BaTa6O16 (space group Amm2, no. 38) by r2SCANh, of the electrons alone, at long wavelengths -> birefringence 0.248, refractive index 2.178
CrTi2O5 (space group P-1) by HSE06, on the structure from r2SCAN+U, of the electrons alone, at long wavelengths -> birefringence 0.103, refractive index 2.340
chalcopyrite copper aluminium ditelluride by r2SCANh, of the electrons alone, at long wavelengths -> birefringence 0.008, refractive index 2.798; vs lab value: refractive index 3.3 (chalcopyrite)
magnesium wolframate (space group C2/m, no. 12) by r2SCAN+U, of the electrons alone, at long wavelengths -> birefringence 0.304, refractive index 1.953; vs lab value: MgWO4 (P2/c): refractive index 2.167 (at 1064 nm, greatest principal value, prisms)
La3InO6 (space group Cmc2_1, no. 36) by r2SCAN, of the electrons alone, at long wavelengths -> birefringence 0.060, refractive index 2.051
KCaV2F9 (space group C222_1, no. 20) by PBEsol+U, on the structure from r2SCAN+U, of the electrons alone, at long wavelengths -> birefringence 0.020, refractive index 1.561
Zn(OH)2·H2O (space group P31c, no. 159) by r2SCAN, of the electrons alone, at long wavelengths -> birefringence 0.037, refractive index 1.476
Li5Ag3Ti4O12 (space group C2/m, no. 12) by HSE06, of the electrons alone, at long wavelengths -> birefringence 0.213, refractive index 2.229